DFT-r2SCAN predicts that SrCa3Ag4 (space group P4/mmm) has a unscreened plasma energy of free electrons of 5.70 eV, a least unscreened plasma energy over polarisations of 5.60 eV, a lowest plasmon of 7.13 eV, a plasmonic quality −ε1/ε2 at 633 nm of 0.47, a sunlight absorbed by an opaque piece of 32 % and a daylight through a 10 nm film of 45 %.
DFT-r2SCAN predicts that La2Au4SnSb (space group P-3m1) has a unscreened plasma energy of free electrons of 3.60 eV, a least unscreened plasma energy over polarisations of 2.95 eV, a lowest plasmon of 12.38 eV, a plasmonic quality −ε1/ε2 at 633 nm of 0.25, a sunlight absorbed by an opaque piece of 43 % and a daylight through a 10 nm film of 31 %.
DFT-r2SCAN gives triclinic AgCu3 (space group P-1) a unscreened plasma energy of free electrons of 8.69 eV, a least unscreened plasma energy over polarisations of 8.44 eV, a lowest plasmon of 8.92 eV, a plasmonic quality −ε1/ε2 at 633 nm of 1.7, a sunlight absorbed by an opaque piece of 18 % and a daylight through a 10 nm film of 44 %.
DFT-r2SCAN gives Sr3PdP4 (space group Immm) a unscreened plasma energy of free electrons of 1.57 eV, a least unscreened plasma energy over polarisations of 0.83 eV, a lowest plasmon of 13.54 eV, a sunlight absorbed by an opaque piece of 67 %, a daylight through a 10 nm film of 54 % and a width of hyperbolic range of 0.01 eV.
DFT-r2SCAN predicts that tetragonal AgPdHf (space group P4/nmm) has a unscreened plasma energy of free electrons of 4.11 eV, a least unscreened plasma energy over polarisations of 3.36 eV, a lowest plasmon of 11.40 eV, a sunlight absorbed by an opaque piece of 53 %, a daylight through a 10 nm film of 28 % and a width of hyperbolic range of 0.00 eV.
DFT-r2SCAN gives rhombohedral InTaTi6 (space group R-3m) a unscreened plasma energy of free electrons of 2.46 eV, a least unscreened plasma energy over polarisations of 2.22 eV, a lowest plasmon of 17.26 eV, a sunlight absorbed by an opaque piece of 45 %, a daylight through a 10 nm film of 26 % and a width of hyperbolic range of 0.00 eV.
DFT-r2SCAN predicts that cubic SnNi4Sc (space group F-43m) has a unscreened plasma energy of free electrons of 3.08 eV, a lowest plasmon of 14.64 eV, a sunlight absorbed by an opaque piece of 41 %, a daylight through a 10 nm film of 19 % and a mean interband ε2 from 800 to 2500 nm of 41.
r2SCAN+rVV10 gives monoclinic Bi5Pd2Ba4 (space group P2/m) a unscreened plasma energy of free electrons of 2.76 eV, a least unscreened plasma energy over polarisations of 1.86 eV, a lowest plasmon of 10.04 eV, a sunlight absorbed by an opaque piece of 52 %, a daylight through a 10 nm film of 38 % and a width of hyperbolic range of 0.00 eV.
DFT-r2SCAN predicts that Pd4Ga (space group Fdd2) has a unscreened plasma energy of free electrons of 3.94 eV, a plasmonic quality −ε1/ε2 at 633 nm of 0.31, a sunlight absorbed by an opaque piece of 36 %, a daylight through a 10 nm film of 22 %, a width of hyperbolic range of 0.00 eV and a mean interband ε2 from 800 to 2500 nm of 46.
DFT-r2SCAN predicts that cubic Mg3GeN (space group Pm-3m) has a unscreened plasma energy of free electrons of 4.20 eV, a lowest plasmon of 14.98 eV, a plasmonic quality −ε1/ε2 at 633 nm of 0.31, a sunlight absorbed by an opaque piece of 49 %, a daylight through a 10 nm film of 77 % and a mean interband ε2 from 800 to 2500 nm of 20.
DFT-r2SCAN gives Ti (space group Ibam) a unscreened plasma energy of free electrons of 2.18 eV, a least unscreened plasma energy over polarisations of 1.68 eV, a lowest plasmon of 9.37 eV, a sunlight absorbed by an opaque piece of 40 %, a daylight through a 10 nm film of 16 % and a width of hyperbolic range of 0.00 eV. In experiments on Ti (P63/mmc), the plasma energy is 2.52 eV (Drude fit by eye to infrared optical constants).
DFT-r2SCAN predicts that tetragonal AlZnRh4Sc2 (space group P4/mmm) has a unscreened plasma energy of free electrons of 4.56 eV, a lowest plasmon of 13.58 eV, a plasmonic quality −ε1/ε2 at 633 nm of 0.40, a sunlight absorbed by an opaque piece of 43 %, a daylight through a 10 nm film of 38 % and a width of hyperbolic range of 0.00 eV.